First-principles data

| compound | symmetry | system | theory | calculated smallest direct gap [eV] | hole mass (harmonic mean over directions) [m_e] | measured |
|---|---|---|---|---|---|---|
| monoclinic N | C2/c | at 2 GPa | HSE06+D3 | 9.458 | 3.714 | N2 (Pa-3): optical gap 8.5 eV (film, 6 K, VUV absorption) |